LaSbScTe in #160
functional: HSE06
remark: without LO-TO splitting
highest Γ-point phonon frequency: 198 cm⁻¹

AlFe4 in #87
functional: r2SCAN
remark: has imaginary modes; without LO-TO splitting
highest Γ-point phonon frequency: 357 cm⁻¹

betaII-lithium zinc silicate
functional: r2SCAN
remark: without LO-TO splitting
highest Γ-point phonon frequency: 926 cm⁻¹

Ge5Sn3C6 in Cm
functional: PET-MAD-S 1.6 (machine-learned potential)
remark: without LO-TO splitting
highest Γ-point phonon frequency: 1232 cm⁻¹

Ca2HfVO6 in P21/c
functional: r2SCAN+U
remark: without LO-TO splitting
highest Γ-point phonon frequency: 803 cm⁻¹

NNi2Zr4 in #227
functional: r2SCAN
remark: without LO-TO splitting
highest Γ-point phonon frequency: 522 cm⁻¹

MgAgInSn in P3m1
functional: PET-MAD-S 1.6 (machine-learned potential)
remark: without LO-TO splitting
highest Γ-point phonon frequency: 198 cm⁻¹

Hg2NpO4 in #2
functional: r2SCAN+rVV10
remark: without LO-TO splitting
highest Γ-point phonon frequency: 666 cm⁻¹

rutile lead(IV) oxide, +0.5% biaxial strain parallel to (110)
functional: SG4
remark: without LO-TO splitting
highest Γ-point phonon frequency: 605 cm⁻¹
experimental value: unstrained PbO2 (P42/mnm): highest zone-centre phonon 653 cm⁻¹ (Raman)

Sc2Se3 in Immm
functional: r2SCAN
remark: without LO-TO splitting
highest Γ-point phonon frequency: 279 cm⁻¹

AlNaP3Sr2 in #12
functional: r2SCAN
remark: without LO-TO splitting
highest Γ-point phonon frequency: 437 cm⁻¹

Ge2S6Sn in #15
functional: MACE-MPA-0+D3(BJ) (machine-learned potential)
remark: without LO-TO splitting
highest Γ-point phonon frequency: 381 cm⁻¹

Pt2Sc3Zn in #123
functional: HSE06
remark: without LO-TO splitting
highest Γ-point phonon frequency: 309 cm⁻¹

ZrPd2Au in I4/mmm
functional: PBEsol
remark: without LO-TO splitting
highest Γ-point phonon frequency: 182 cm⁻¹

hexagonal copper monosulfide
functional: PBEsol
remark: without LO-TO splitting
highest Γ-point phonon frequency: 447 cm⁻¹
experimental value: CuS (P63/mmc): highest zone-centre phonon 475 cm⁻¹ (film, Raman spectroscopy)

mercury(II) metavanadate in #38
functional: PBEsol
remark: without LO-TO splitting
highest Γ-point phonon frequency: 1055 cm⁻¹

MoVZr2 in #225
functional: HSE06
remark: not the ground state; doubtful; without LO-TO splitting
highest Γ-point phonon frequency: 220 cm⁻¹

C2Pb2Ta3Ti in #156
functional: PET-OMat-S (machine-learned potential)
remark: without LO-TO splitting
highest Γ-point phonon frequency: 630 cm⁻¹

AuNi2Pt3 in #123
functional: r2SCAN
remark: doubtful; without LO-TO splitting
highest Γ-point phonon frequency: 242 cm⁻¹

Magnéli phase O13V7
functional: r2SCAN+U
remark: has imaginary modes; without LO-TO splitting
highest Γ-point phonon frequency: 763 cm⁻¹

BGa2InSb4 in #6, +3% biaxial strain parallel to (001)
functional: MACE-MPA-0 (machine-learned potential)
remark: without LO-TO splitting
highest Γ-point phonon frequency: 412 cm⁻¹

Sc3As2Bi in P-3m1
functional: HSE06
remark: without LO-TO splitting
highest Γ-point phonon frequency: 277 cm⁻¹

cinnabar (HgS) in P3221
functional: r2SCAN+rVV10
remark: without LO-TO splitting
highest Γ-point phonon frequency: 339 cm⁻¹
experimental value: highest zone-centre phonon 342 cm⁻¹ (Raman and infrared spectroscopy)

ScAlN2 in R3m, +3% biaxial strain in the (0001) plane
functional: PBEsol
remark: without LO-TO splitting
highest Γ-point phonon frequency: 665 cm⁻¹

AgAuCa6In4 in #139
functional: r2SCAN
remark: without LO-TO splitting
highest Γ-point phonon frequency: 197 cm⁻¹

CaCu2GeTe4 in #121, -2.4% (100) biaxial strain, out-of-plane dimension fixed
functional: PET-OMat-S+D3(BJ) (machine-learned potential)
remark: without LO-TO splitting
highest Γ-point phonon frequency: 248 cm⁻¹

NaSrInF6 in P312
functional: r2SCAN
remark: without LO-TO splitting
highest Γ-point phonon frequency: 498 cm⁻¹

AlIrPdZr in #216
functional: PET-MAD-S 1.6 (machine-learned potential)
remark: without LO-TO splitting
highest Γ-point phonon frequency: 259 cm⁻¹

IrVO5 in C2/c
functional: r2SCAN
remark: without LO-TO splitting
highest Γ-point phonon frequency: 913 cm⁻¹

HfSe4Sr2 in #139, in the Ba2HfSe4 lattice
functional: MACE-MPA-0 (machine-learned potential)
remark: without LO-TO splitting
highest Γ-point phonon frequency: 221 cm⁻¹

HgTe4Zn3 in #38
functional: HSE06
remark: without LO-TO splitting
highest Γ-point phonon frequency: 173 cm⁻¹

MoMnFeAl in P4mm
functional: r2SCAN
remark: without LO-TO splitting
highest Γ-point phonon frequency: 390 cm⁻¹